compound	space group	case	theory	result	observed
orthorhombic rhenium dioxide (ReO2)	Pbcn, no. 60	spin-unpolarized	r2SCAN meta-GGA	density 11.66 g/cm³; cohesive energy 6.04 eV/atom; states at Fermi level 0.29 per eV per atom	ReO2 (orthorhombic, Pbcn): density = 11.61 g/cm³ (from unit cell, X-ray)
KLuS2	R-3m	-	GGA-PBEsol	density 4.810 g/cm³; mean distance to the nearest neighbour 2.797 Å; lattice constant a 3.912 Å; lattice constant c 21.74 Å; mean distance from the Lu site to its 6 nearest neighbours 2.685 Å	a = 3.949, c = 21.871 Å (301 K, diffraction)
orthorhombic ZnPd2Ca2	Immm, no. 71	-	r2SCAN meta-GGA	density 5.61 g/cm³; energy above competing phases -26 meV/atom; cohesive energy 3.47 eV/atom; states at Fermi level 0.40 per eV per atom	-
rhombohedral germanium selenide	-	-	rev-vdW-DF2	density 5.44 g/cm³; energy above competing phases -98 meV/atom	GeSe (orthorhombic, Pnma): density = 5.52 g/cm³
Hg2AuNbF6	Cm	no spin	vdW-DF3-opt2	density 7.20 g/cm³; states at Fermi level 0.093 per eV per atom	-
Cd4S3Se	P-43m	-	GGA-PBEsol	density 5.060 g/cm³; mean distance to the nearest neighbour 2.544 Å; lattice constant a 5.897 Å; mean distance from the Cd site to its 4 nearest neighbours 2.554 Å	-
TlIrCl6	F-43m	-	r2SCAN meta-GGA	density 4.46 g/cm³; energy above competing phases 81 meV/atom; cohesive energy 2.84 eV/atom; states at Fermi level 0.77 per eV per atom	-
rhombohedral BiTlCs2I6	R-3, no. 148	-	r2SCAN+rVV10	density 4.96 g/cm³; energy above competing phases 28 meV/atom; cohesive energy 2.59 eV/atom	-
KAsTe3	P1	-	r2SCAN meta-GGA	density 4.21 g/cm³; cohesive energy 2.50 eV/atom	-
hexagonal ZrInS2	P-6m2, no. 187	-	r2SCAN meta-GGA	density 4.69 g/cm³; cohesive energy 4.76 eV/atom; states at Fermi level 0.327 per eV per atom	-
PbTi2SnO6	Pmm2	-	GGA-PBEsol	density 6.58 g/cm³	-
orthorhombic LuLaS3	Cmcm, no. 63	-	GGA-PBE	density 5.73 g/cm³; cohesive energy 5.65 eV/atom	-
rhombohedral Sn4As3	R-3m, no. 166	-	r2SCAN+rVV10	density 6.66 g/cm³; energy above competing phases -11 meV/atom; cohesive energy 3.38 eV/atom; states at Fermi level 0.26 per eV per atom	-
monoclinic palladium(II) chloride (PdCl2)	C2/c, no. 15	-	optB86b-vdW	density 4.22 g/cm³	PdCl2 (rhombic, Pnnm): density = 4 g/cm³
BaZrF6	R-3	-	r2SCAN meta-GGA	density 4.78 g/cm³; energy above competing phases 37 meV/atom; cohesive energy 5.76 eV/atom	-
orthorhombic Pd2MnF6	Pnnm, no. 58	-	r2SCAN+U	density 5.13 g/cm³; energy above competing phases 10 meV/atom	-
Sr2BrClF2	Pmma	-	GGA-PBE	density 4.22 g/cm³; energy above competing phases 7 meV/atom; cohesive energy 4.55 eV/atom	-
C15 Rh2Lu	-	-	r2SCAN meta-GGA	density 12.41 g/cm³; energy above competing phases -63 meV/atom; cohesive energy 5.86 eV/atom; states at Fermi level 0.51 per eV per atom	-
orthorhombic V3SiB4	Pmmm, no. 47	-	GGA-PBE	density 5.19 g/cm³; energy above competing phases 81 meV/atom; cohesive energy 6.37 eV/atom; states at Fermi level 0.50 per eV per atom	-
Ti2Pd2Al	I4/mmm	-	r2SCAN+rVV10	density 7.36 g/cm³; energy above competing phases 9 meV/atom; cohesive energy 5.13 eV/atom; states at Fermi level 0.62 per eV per atom	-
tetragonal RhYSi3	I4mm, no. 107	-	r2SCAN meta-GGA	density 5.44 g/cm³; energy above competing phases 11 meV/atom; cohesive energy 5.52 eV/atom; states at Fermi level 0.29 per eV per atom	-
hexagonal BiBa3BO3	P6_3/mmc, no. 194	-	GGA-PBE	density 5.50 g/cm³; energy above competing phases -36 meV/atom; cohesive energy 5.23 eV/atom	-
brannerite-type magnesium metavanadate	-	-	r2SCAN meta-GGA	density 3.65 g/cm³; cohesive energy 5.78 eV/atom	-
tetragonal AlAcSrO4	I4mm, no. 107	-	r2SCAN meta-GGA	density 7.24 g/cm³; energy above competing phases 8 meV/atom; cohesive energy 6.31 eV/atom	-
monoclinic Ni2F5	C2/c, no. 15	-	GGA-PBE	density 4.30 g/cm³; energy above competing phases 56 meV/atom; cohesive energy 3.77 eV/atom; states at Fermi level 0.55 per eV per atom	-
rhombohedral MnZnO3	R3c, no. 161	-	r2SCAN+U	density 5.87 g/cm³; energy above competing phases 84 meV/atom	-
cubic TcPbO3	Fd-3m, no. 227	-	r2SCAN meta-GGA	density 8.41 g/cm³; cohesive energy 5.00 eV/atom; states at Fermi level 0.20 per eV per atom	-
hexagonal ZnYSi	P-6m2, no. 187	-	r2SCAN meta-GGA	density 5.15 g/cm³; cohesive energy 4.14 eV/atom; states at Fermi level 0.39 per eV per atom	-
orthorhombic Mg4SmCa2Ge4	Immm, no. 71	-	r2SCAN meta-GGA	density 4.20 g/cm³; energy above competing phases 38 meV/atom; states at Fermi level 0.18 per eV per atom	-
NaBe2F5	Cm	-	r2SCAN+rVV10	density 2.49 g/cm³; cohesive energy 5.02 eV/atom	-
Tl2Sn2Se3	R-3m	-	GGA-PBE	density 6.83 g/cm³; energy above competing phases 1 meV/atom; cohesive energy 3.01 eV/atom; states at Fermi level 0.01 per eV per atom	-
rhombohedral Tc2U	R-3m, no. 166	-	r2SCAN meta-GGA	density 13.48 g/cm³; cohesive energy 6.04 eV/atom; states at Fermi level 1.54 per eV per atom	-